We ran r²SCAN on Co2IrPd6 [P-3m1, #164] and found that its volume is 14.1 Å³/atom.
When PbSc2NpO8 [Cmmm, #65] is calculated with r²SCAN, the volume is 13.1 Å³/atom.
In the lab, Co3O4 (Fd-3m) shows a volume of 9.43 Å³/atom (301 K, diffraction). When Co3O4 [Fd-3m, #227] is calculated with r²SCAN+U, at 300 K with vibrations, the volume is 9.6 Å³/atom.
When SrCaO2 [P4/mmm] is calculated with r²SCAN+D3(BJ)-ATM, the volume is 15.4 Å³/atom.
When Bi2FeGaO6 [P1] is calculated with r²SCAN+U, the volume is 13.4 Å³/atom.
We ran r²SCAN on CdZnSb4 [P2_12_12_1, #19] and found that its volume is 33.5 Å³/atom.
We ran r²SCAN on Mn4Fe8GeSi3 [R-3m, #166] and found that its volume is 11.0 Å³/atom.
We ran PBEsol on BaRhF6 [R-3m, #166] and found that its volume is 14.2 Å³/atom.
When Li2Pt (P6/mmm) is measured, the volume is 13.46 Å³/atom (diffraction). When Li2Pt [P6/mmm, #191] is calculated with r²SCAN, the volume is 13.3 Å³/atom.
When CoGe [P6_3/mmc, #194] is calculated with r²SCAN, the volume is 13.4 Å³/atom.
When Pd7Zn [Fm-3m, #225] is calculated with r²SCAN, the volume is 14.7 Å³/atom.
When HgBe3Se4 [I-42m, #121] is calculated with r²SCAN+rVV10, the volume is 19.6 Å³/atom.